Laboratory data

formula & method & unit cell volume [Å³] \\
\hline
NaAl11O17 (diaoyudaoite, P63/mmc, 58 atoms per cell, single crystal, single-crystal X-ray diffraction) & experiment & 618.3 \\
Pr2Pt3Si5 (U2Co3Si5-type orthorhombic, Ibam, 40 atoms per cell, 300 K, powder XRD) & experiment & 697.5 \\
Dy3GaO6 (Cmc21, Z = 4, diffraction) & experiment & 537.3 \\
CaNiH3 (Pm-3m, Z = 1, powder XRD) & experiment & 44.85 \\
FeCuO2 (R-3m, hexagonal axes, 12 atoms per cell, powder, X-ray diffraction) & experiment & 136.9 \\
Fe(ReO4)2 (trigonal, P-3m1, Z = 1) & experiment & 176.5 \\
BSF7 (Pnma, Z = 4, diffraction) & experiment & 495.7 \\
BaTiO3 (P4mm, 5 atoms per cell, powder XRD) & experiment & 64.34 \\